DFT results

Measurements on unstrained Cu3Sn (Cmcm) find a volume of 14.27 Å³/atom (293 K, diffraction). HSE06 gives Cu₃Sn (space group P6₃/mmc) (+2% (0001) biaxial strain) a volume of 15 Å³ per atom.
MACE-MPA-0 (machine-learned potential) gives In₂AlN₂Sb (space group P3m1) a volume of 21 Å³ per atom.
r2SCAN+rVV10 gives Na₂LiInSb₂ (space group Ibam) a volume of 27 Å³ per atom.
TM gives Ga₂CrTeO₈ (space group Cmmm) (+2.4% (001) biaxial strain) (remark: doubtful: the cell isn't fully relaxed) a volume of 11 Å³ per atom.
In experiments on C12H12N2Te2 (P-1) at ambient pressure, the volume is 11.63 Å³/atom (93 K, diffraction). r2SCAN+D3(BJ)-ATM+SOC gives C₁₂H₁₂N₂Te₂ (space group P1̄) (3 GPa) a volume of 10 Å³ per atom.
PBEsol predicts that Li₃NbS₂Se₂ (space group Cmm2) has a volume of 28 Å³ per atom.
r2SCAN+rVV10 predicts that Rb₂TlAlCl₆ (space group P2₁/c) has a volume of 29 Å³ per atom.
rMS-RPBEl gives Mo₃Rh (space group Pm3̄n) a volume of 15 Å³ per atom.
HSE06 predicts that Zr₃MoN₅ (space group P1̄) has a volume of 11 Å³ per atom.
PBEsol gives TlNbO₄ (space group P2/c) a volume of 13 Å³ per atom.
r2SCAN gives Ba₂CrN₃ (space group Cmcm) a volume of 19 Å³ per atom.
PET-OMat-S (machine-learned potential) predicts that Cu3AsSe4 (space group P-43m) has a volume of 22 Å³ per atom.
As measured, unstrained InP (F-43m) has a volume of 25.03 Å³/atom (diffraction). PET-MAD-S 1.6 (machine-learned potential) gives wurtzite InP (space group P6₃mc) (+1.5% uniaxial strain parallel to [11̄00]) a volume of 26 Å³ per atom.
r2SCAN+rVV10 predicts that RbK₂ReO₄ (space group I4̄) has a volume of 19 Å³ per atom.
r2SCAN gives VMoGaC (space group P6₃mc) a volume of 12 Å³ per atom.
r2SCAN gives MgIr2Sn2 (space group P-3m1) a volume of 19 Å³ per atom.
r2SCAN predicts that CuZnCr₄Se₈ (space group F4̄3m) has a volume of 20 Å³ per atom.
r2SCAN gives Mo2IrO6 (space group P-3m1) (at 5 GPa) (remark: not the ground state) a volume of 10 Å³ per atom.
r2SCAN gives La₄FeRu₃As₄O₄ (space group P4̄2m) a volume of 18 Å³ per atom.
GAM predicts that Rb₂SnCl₄Br₂ (space group I4/mmm) has a volume of 33 Å³ per atom.
r2SCAN+rVV10 gives Rb₃CmP₂S₈ (space group P2₁) a volume of 26 Å³ per atom.
r2SCAN gives V2MoRh (space group P4/mmm) a volume of 14 Å³ per atom.
r2SCAN predicts that BaLa₂Ni (space group R3m) has a volume of 39 Å³ per atom.
r2SCAN gives ZnSbP (space group P4₁2₁2) a volume of 25 Å³ per atom.